* Tl3AsSe3 [R3m]: LAK C33 22.9 GPa, C44 4.2 GPa, C66 3.7 GPa; vs expt.: C33 37.2 GPa (acoustic velocity), C44 8.15 GPa (acoustic velocity)
* Y2HfP3 [P-3m1]: DFT-PBEsol C33 183.6 GPa, C44 97.67 GPa, direction-averaged Drude plasma frequency 4.123 eV, ħω_p,ab 4.490 eV, intraband plasma frequency ω_p (E ∥ c) 3.268 eV, ρ_0λ averaged over transport directions 21.81 10⁻¹⁶ Ω m²